Calculated properties

compound; space group; case; experiment; theory; remark; result
Rb2Cd(SeO3)2; R-3m; Cd on Rb's site; -; r2SCAN with HSE06 band edges; -; 300 K emission peak width (FWHM) for capture of a VBM hole by the 0 charge state 0.63 eV
Al0.733V0.267Sb; F-43m, #216; randomly substituted solid solution; -; r2SCAN+rVV10; -; "mean magnitude of ms(V) inside atomic spheres 2.08 μB; mean magnitude of ms(Sb) inside atomic spheres 0.05 μB"
ZrVO4; C2/m, #12; absolute temperature 300 K; -; r2SCAN+U; -; "frequency below which phonons contribute 50% of κL 66 1/cm; frequency below which phonons contribute 90% of κL 278 1/cm"
Th2H2SeS2; R-3m, #166; -; -; r2SCAN+rVV10; -; "exfoliation energy normalised by in-plane area 17.3 meV Å⁻²; per-atom exfoliation energy 35 meV atom⁻¹; ionization potential of the 2D sheet 7.52 eV"
Li3Ag5F8; R-3m, #166; -; -; DFT (r2SCAN); -; "mh* (ab plane) 1.6 m_e; effective hole mass along the crystallographic c axis 1.6 m_e"
W(S0.7435O0.2565)2; R3m, #160; randomly substituted solid solution; -; r2SCAN+rVV10; -; "average tungsten–sulfur nearest-neighbour (NN) separation 2.40 angstrom; average tungsten–oxygen nearest-neighbour (NN) separation 2.06 angstrom"
BaFe2S3; Pm; S 2p core level, reference: 2H-TaS2, in space group 194; -; DFT (r2SCAN); -; "core-level-to-VBM binding energy difference 161.10 eV; core-electron binding energy shift (ΔCEBE) 0.29 eV; initial-state component of the XPS chemical shift -0.03 eV; screening correction to the initial-state core-level shift 0.33 eV"
V2Ni4Pt3; C2/m, #12; -; -; DFT (r2SCAN); -; "DOS at the Fermi level (SOC included) 0.78 per eV per atom; E_coh (SOC) 5.12 eV per atom"
Heusler Co2VAl; -; (111) surface plane, terminated by a half layer of Al over Co; -; DFT (r2SCAN); -; direction-averaged surface stress (tensile positive) 2.1 N/m
Y3Mg2Au3Zn; Amm2; -; -; DFT (r2SCAN); -; cell volume per atom 21.9 A^3/atom
ScCrO3; Pnma; -; -; r2SCAN+U; -; "B/G ratio 2.03; longitudinal speed of sound 8.63 km s⁻¹; S-wave velocity VS 4.70 km s⁻¹; vm 5.24 km s⁻¹; Debye temperature 725 K; lower limit of lattice thermal conductivity 2.2 W m-1 K-1"
ZrIrAl; P-62m; -; -; DFT (r2SCAN); -; calculated band-gap energy (incl. SOC) 0.00 eV
TaNbCo4; F-43m; -; -; DFT (r2SCAN); -; "magnetic moment on the tantalum atom 0.16 μB; magnetic moment on the niobium atom 0.36 μB; magnetic moment on the cobalt atom 1.56 μB"
MgAl2S4; R-3m, #166; -; MgAl2S4 (Pnma): volume 19.10 Å³/atom (diffraction); r2SCAN+rVV10; -; cell volume per atom 20.5 A^3/atom
YIrBN; P4/nmm, #129; -; -; DFT (r2SCAN); -; Fermi-level density of states 0.13 per eV per atom
Zr3SiO8; I-42m, #121; -; -; DFT (r2SCAN); -; max. energy harvesting FoM 162 GPa
SrPd2O4; I4_1/a, #88; -; -; DFT (r2SCAN); -; net magnetic moment μ 0.29 μB/atom
In3GaAlSb5; Cm, #8; -; -; DFT (r2SCAN); -; ΔHf -0.24 eV per atom
MnH2P3O10·2H2O; P2/c, #13; -; -; r2SCAN+U+rVV10; -; "Bader partial charge averaged over Mn sites 1.98 e; Bader partial charge averaged over H sites 0.66 e; Bader partial charge averaged over P sites 3.89 e; Bader partial charge averaged over O sites -1.47 e"
Cr4AsP; P4/mmm, #123; 1/1 superlattice; -; DFT-LDA; not the ground state; ΔHf 0.16 eV per atom
BaLa2Ir; R3m, #160; -; -; DFT (r2SCAN); -; calculated E_gap 0.00 eV
Ag3SeS; P-1, #2; -; -; DFT (r2SCAN); -; "Bader partial charge averaged over Ag sites 0.39 e; Bader partial charge averaged over Se sites -0.50 e; Bader partial charge averaged over S sites -0.67 e"
Tl2MnF5·H2O; Cmcm, #63; (110) surface plane, terminated by a half layer of Tl over O, from the bulk band edges; -; r2SCAN+U+rVV10; -; E_vac − E_VBM 6.27 eV
NiAs-type PtSn; -; -; -; DFT (r2SCAN); -; "R(450 nm) 60 %; R(550 nm) 57 %; R(633 nm) 60 %; R(650 nm) 59 %"